formula & space group & system & expt. & theory & result \\
\hline
C$_{10}$H$_{14}$N$_4$O$_4$S & Fdd2, orthorhombic & - & - & HSE & calculated electronic band gap 4.1 eV \\
Tl$_2$BaTe$_2$ & R$\bar{3}$m, rhombohedral & temperature: 300 & - & r2SCAN+rVV10 & maximum directional lattice thermal conductivity at room temperature from the Boltzmann transport equation with r2SCAN 1.18 W m⁻¹ K⁻¹; isotropic average of the lattice thermal conductivity tensor at room temperature without isotopic disorder (phonon Boltzmann equation, r2SCAN meta-GGA) 1.13 W m⁻¹ K⁻¹; four-phonon scattering fraction for heat-carrying modes at room temperature from the Boltzmann transport equation with r2SCAN 13.0 %; MFP below which phonons contribute 50% of κ$_{lat}$ at room temperature (r²SCAN, BTE) 8.9 nm; r2SCAN phonon thermal conductivity in the a direction at room temperature from Boltzmann transport theory 1.18 W m⁻¹ K⁻¹; b-axis κ$_l$ at room temperature obtained by solving the BTE with the r²SCAN functional 1.18 W m⁻¹ K⁻¹ \\
antiperovskite Sc$_3$InN & Pm$\bar{3}$m, cubic & [001] axis strained uniaxially by +1.5% & unstrained Sc3InN (Pm-3m): volume 17.60 Å³/atom (diffraction) & r²SCAN & cell volume per atom 18 Å3/atom \\
VSn2 & I4/mcm & - & - & r²SCAN & DOS at the Fermi level 0.32 per eV per atom \\
Sr$_3$Ag$_2$Ga$_9$ & Immm, orthorhombic & - & - & r²SCAN & average Bader volume of Sr 18.4 Å3; average Bader volume of Ag 22.1 Å3; average Bader volume of Ga 21.4 Å3 \\
NH$_4$VO$_2$(HPO$_4$) & Pca2$_1$, orthorhombic & - & - & r2SCAN+rVV10 & V quadrupolar coupling constant C$_Q$ (absolute value) 6.96 MHz; highest zero-field quadrupole resonance frequency of the V nuclei 1.46 MHz; EFG V$_{zz}$ (P) -2.91 ×10²¹ V/m²; P quadrupolar asymmetry parameter η$_Q$ 0.17 \\
double perovskite Ba₂MgUO₆ & - & +1% (111) biaxial strain & - & r2SCANh & calculated E$_g$ (direct) 3.309 eV \\
LaTiAsO & P4/nmm, tetragonal & - & - & r²SCAN & As 4s orbital occupancy per atom 1.6; barycentre of the filled part of the As 4s band referenced to the Fermi energy -11.26 eV; As 4p orbital occupancy per atom 3.9; barycentre of the filled part of the As 4p band referenced to the Fermi energy -3.18 eV; O 2p orbital occupancy per atom 4.7; barycentre of the filled part of the O 2p band referenced to the Fermi energy -4.34 eV \\